First-principles data

PBEsol run on rock-salt CsH finished: volume = 30.7 Å3/atom [expt.: volume 32.40 Å³/atom (diffraction)]
r²SCAN run on PuAu2Si2 (space group I4/mmm, #139) finished: E_form = -0.52 eV atom⁻¹
AM05 run on CaF2-type CoSi2, under an applied pressure of 4 GPa finished: volume = 12.2 Å3/atom [expt.: CoSi2 (Fm-3m) at ambient pressure: volume 12.87 Å³/atom (diffraction)]
GW (G0W0 from PBE) run on HfNiGe (space group F-43m, #216) finished: computed smallest valence-to-conduction band gap at the same k-point = 1.975 eV
PBE run on Cs2ZnSn4 (space group Pmmn, #59) finished: E_form = -0.21 eV atom⁻¹
SevenNet-0 (machine-learned potential) run on macedonite (PbTiO3) (remark: doubtful: it relaxed to a cell whose proportions differ from the given one's by over 8%) finished: volume = 14.3 Å3/atom [expt.: volume 12.63 Å³/atom (diffraction)]
r²SCAN run on YRhIn2 (space group Cmcm, #63) finished: E_form = -0.73 eV atom⁻¹
PET-MAD-S 1.6 (machine-learned potential) run on Mo (space group Im-3m), +3% uniaxial strain along [111], other dimensions held finished: strain energy = 12.75 meV/atom, uniaxial stress (+ tensile, − compressive) = 8.450 GPa
PBE run on SrSn2Se4 (space group Cmc21, #36) finished: density = 5.38 g/cm³, cohesive energy Ec = 3.45 eV atom⁻¹, D(EF) = 0.08 per eV per atom [expt.: SrSn2Se4 (orthorhombic): density 5.245 g/cm³ (calculated from X-ray cell)]
PBE linear response, mean field run on MnNiGa3 (space group P3m1), transition: Curie finished: TC^MFA (linear response) = 653 K
r²SCAN run on CdSbSe2I (space group R3m, #160) finished: static relative permittivity = 63.8
r²SCAN run on Ba2Cu2O5 (space group Pmmm, #47) finished: E_form = -1.67 eV atom⁻¹
r²SCAN run on Zr3Al (space group Pm-3m), at 4 GPa finished: computed E_gap = 0.00 eV [expt.: Zr3Al (Pm-3m) at ambient pressure: band gap 0 eV (a metal, no gap)]
r2SCAN+rVV10 run on Cs2TeAt4I2 (space group I4/mmm, #139) finished: density = 5.92 g/cm³, energy relative to the most stable decomposition products = 1 meV/atom
rev-vdW-DF2 run on TaSSe, two-dimensional structure, bilayer, parallel stacking, Se over S finished: density of states within about 0.2 eV of the Fermi energy = 0.804 states/eV per atom, bilayer binding energy = 0.282 J/m²
HSE06@PBE run on ordered In0.5Ga0.25Al0.25N (space group Cm, #8), -0.75% strain applied along the [100] axis finished: computed smallest valence-to-conduction band gap at the same k-point = 1.643 eV
DD-r2SCANH with spin-orbit coupling run on beta-SrHfS3 finished: computed E_gap = 2.46 eV
r²SCAN run on LaCoGeH (space group P4/nmm, #129) finished: volume = 16.5 Å3/atom
PBEsol, quasi-harmonic to first order run on ZnHf(BO3)2 (space group R-3, #148) finished: direction-averaged linear CTE at 300 K from PBEsol = 7.1 ppm/°C, linear thermal expansivity α averaged from 300 K to 1000 K using the PBEsol functional = 8.4 ppm/°C, PBEsol Grüneisen parameter γ at 300 K = 1.18
rigid-ion Morse (force field) run on ordered Ba0.5Sr0.5ZrO3 (space group Pmm2, #25) (remark: doubtful) finished: volume = 14.6 Å3/atom
r2SCAN+rVV10 run on nitronium nitrate (N2O5) (space group P63/mmc, #194) finished: B0 = 27 GPa
PBEsol run on LaAl2Sb2 (space group P-3m1) finished: volume = 26.1 Å3/atom
PET-OMAD-S (machine-learned potential) run on 3R-CuAlO2 finished: orientation-averaged phonon thermal conductivity at 300 K = 46.12 W m-1 K-1, lattice thermal conductivity perpendicular to the c axis at 300 K = 42.43 W m-1 K-1, c-axis component of the lattice thermal conductivity tensor at 300 K = 53.52 W m-1 K-1, isotropic average of the lattice thermal conductivity tensor at 300 K in the absence of isotopic disorder = 46.68 W m-1 K-1 [expt.: thermal conductivity 3.5 W/(m K) (delafossite, 298 K, bulk material), thermal conductivity 3.5 W/(m K) (delafossite, 298 K)]
r2SCAN+rVV10 run on Be4Si2O7(OH)2 (space group Imm2, #44) finished: density = 2.37 g/cm³, energy relative to the most stable decomposition products = 55 meV/atom, cohesive energy Ec = 5.92 eV atom⁻¹ [expt.: Be4Si2O7(OH)2 (bertrandite, Cmc21): density 2.6 g/cm³]
r2SCAN, with faces that a learned potential relaxed and DFT didn't run on K2MgF4 (space group I4/mmm, #139) finished: nanoparticle formation energy ΔEf at a size of 5 nm, using slab models relaxed only with a machine-learned interatomic potential = -3.342 eV atom⁻¹
r2SCAN, from the optical spectrum run on RhIrO4 (space group P2/c, #13) finished: Drude plasma frequency = 1.60 eV
r²SCAN run on KTaSe2 (space group P63/mmc, #194) finished: volume = 22.6 Å3/atom
WC run on B2 MgAg (space group Pm-3m) finished: density of states within about 0.2 eV of the Fermi energy = 0.278 states/eV per atom, average Fermi velocity = 12.86 10⁵ m/s, polarization-averaged intraband plasma energy = 8.559 eV, ⟨ρλ⟩ (orientational average) = 9.135 10⁻¹⁶ Ω m²
VASP (PBE+U) run on 400 nm Ga21In15N36 layer (doping level 3E16/cm³) containing Hg impurities finished: open-circuit potential = 1.48 V
GW (G0W0 from HSE06) run on CsYHgO3 (space group Cmcm, #63), start: HSE06 finished: computed E_gap = 4.59 eV
r2SCAN+U run on CsFeTiO4 (space group R32, #155) finished: volume = 20.9 Å3/atom
r²SCAN run on Fe5Co2Ga (space group P4/mmm, #123) finished: E_form = -0.10 eV atom⁻¹